Within PBEsol, AgSbTe2 (R-3m) (remark: without LO-TO splitting) is found to have a highest-frequency Γ mode without LO–TO splitting of 145 cm^-1.
Within PBE, Pd5Mn2Ge (P4/mmm) is found to have a theoretical density of 9.88 g/cc, a decomposition energy (negative if stable) of 56 meV per atom, an E_coh per atom of 4.08 eV per atom and a DOS at the Fermi level of 0.33 per eV per atom.
Within HSE06, ZrTl4O4 (C2/m) is found to have a calculated electronic band gap of 2.07 eV.
Within PBEsol, rutile SnO2 (P4_2/mnm) (+1% strain along [001], no Poisson relaxation) is found to have a lowest Γ-point phonon frequency excluding acoustic modes (imaginary reported as negative) of 110.9 cm^-1.
AlBNP (P3m1) (-1.5% strain along [1-100], no Poisson relaxation) was studied in PBEsol, where its ⟨dNN⟩ equals 1.757 Å, its shortest B–X distance (X in the first shell) equals 1.591 Å and its maximum first-shell bond length around boron equals 1.591 Å.
Within PET-OMat-S+D3(BJ) (machine-learned potential), the (010) surface of Cd5HgSe3Te3 (Cm) (6.7 Å film) is found to have a γ_surf of 0.40 J m-2.
Sn8GaGe (P1) was studied in r2SCAN, where its formation enthalpy equals 0.03 eV per atom.
Within r2SCAN, Sn2Zr2C (R-3m) is found to have a theoretical density of 7.24 g/cc, a decomposition energy (negative if stable) of 61 meV per atom, an E_coh per atom of 5.75 eV per atom and a DOS at the Fermi level of 0.27 per eV per atom.
otavite (CdCO3) (R-3c) (ε_[0001] = +0.75%, uniaxial) was studied in PBEsol, where its lowest Γ-point phonon frequency excluding acoustic modes (imaginary reported as negative) equals 88.05 cm^-1, its lattice thermal conductivity (κxx + κyy + κzz)/3 at 300 K equals 3.891 W m-1 K-1, its c-axis phonon thermal conductivity κph at T = 300 K equals 3.701 W m-1 K-1 and its average lattice thermal conductivity of the isotopically pure crystal at 300 K equals 3.929 W m-1 K-1.
SrRa3 (Pm-3m) was studied in PBEsol with the coupling to phonons, where its Sommerfeld constant γ equals 19.91 mJ/(mol K²).
Within rev-vdW-DF2, Ba5O4S (C2/m) is found to have a net magnetization of 0.00 μ_B/atom.
TaK2SbO6 (Fm-3m) was studied in SevenNet-l3i5 (machine-learned potential), where its lowest Γ-point phonon frequency excluding acoustic modes (imaginary reported as negative) equals 141.2 cm^-1.
Within PBEsol, SnS (P4_2/mmc) is found to have a volume of 25.6 Å³/atom. Experimentally, SnS (Pnma) has a volume of 24.54 Å³/atom (diffraction).
VO3H (Cc) was studied in r2SCAN+rVV10, where its lowest optic-mode frequency ω_opt,min equals 68 cm^-1 and its frequency of the highest optical mode at the Γ point (LO–TO splitting included) equals 3394 cm^-1.
Within PBE, zinc-blende SiC (-3% strain along [001], no Poisson relaxation) is found to have a harmonic mean of the directional hole effective masses of 0.496 m_e, an E_strained − E_unstrained of 11.43 meV per atom and a uniaxial stress (+ tensile, − compressive) of -11.76 GPa. Measurements on unstrained SiC (3C, F-43m) find a hole mass of 0.45 m_e.
Within PET-MAD-S 1.6 (machine-learned potential), AlB3N4 (P-43m) is found to have an enthalpy of mixing ΔH_mix from the F-43m end members BN and AlN of 307.8 meV per atom.
AgPt (I4_1/amd) was studied in PBEsol, where its electronic DOS in a window of about ±0.2 eV centered on the Fermi energy equals 0.721 states/eV per atom, its mean carrier speed at the Fermi energy equals 3.274 10⁵ m/s, its orientationally averaged unscreened plasma frequency equals 4.309 eV, its Drude plasma frequency for light polarized in the basal plane equals 4.288 eV, its c-axis unscreened plasma energy equals 4.349 eV and its direction-averaged ρλ equals 13.71 10⁻¹⁶ Ω m².
VCrTe4 (P2/m) was studied in r2SCAN, where its largest atomic magnetic moment equals 3.13 Bohr magnetons, its μ_0M_s equals 0.38 T, its magnitude of the spin polarisation P at the Fermi energy equals 48 % and its lowest energy among non-FM spin configurations, referenced to FM equals 57 meV per magnetic atom.
Na (Im-3m) (under 2 GPa pressure) was studied in r2SCAN, where its electronic DOS in a window of about ±0.2 eV centered on the Fermi energy equals 0.401 states/eV per atom, its mean carrier speed at the Fermi energy equals 11.59 10⁵ m/s, its orientationally averaged unscreened plasma frequency equals 6.651 eV and its direction-averaged ρλ equals 12.57 10⁻¹⁶ Ω m². As measured, Na (bcc, Im-3m) at ambient pressure has a plasma energy of 5.71 eV (optical).
RbBaF3 (R-3) was studied in HSE06, where its calculated Eg^dir equals 7.79 eV.
PdGeS3 (C2/m) was studied in HSE06, where its calculated Eg^dir equals 2.53 eV.
Within SevenNet-0 (machine-learned potential), orthorhombic NaOH is found to have a bulk elastic modulus of 22 GPa.
Within r2SCAN, hexagonal Na3Sb (P6_3/mmc) is found to have a calculated lowest direct bandgap of 0.996 eV. In the lab, Na3Sb (P63/mmc) shows a band gap of 1.1 eV (hexagonal, n-type photocathode).
Within PBEsol on HSE06 bands+SOC, ZnSiN2 (R3m) (biaxially strained by -1.5% in the (0001) plane) is found to have a directionally averaged electron mobility at 300 K of 323.3 cm² V⁻¹ s⁻¹, a μn (∥ strain plane, avg., 300 K) of 363.8 cm² V⁻¹ s⁻¹, an electron mobility perpendicular to the strained plane at 300 K of 242.4 cm² V⁻¹ s⁻¹, a 300 K hole mobility μp, avg. over crystal directions of 49.56 cm² V⁻¹ s⁻¹ and an average hole drift mobility in the plane of strain at 300 K of 69.04 cm² V⁻¹ s⁻¹.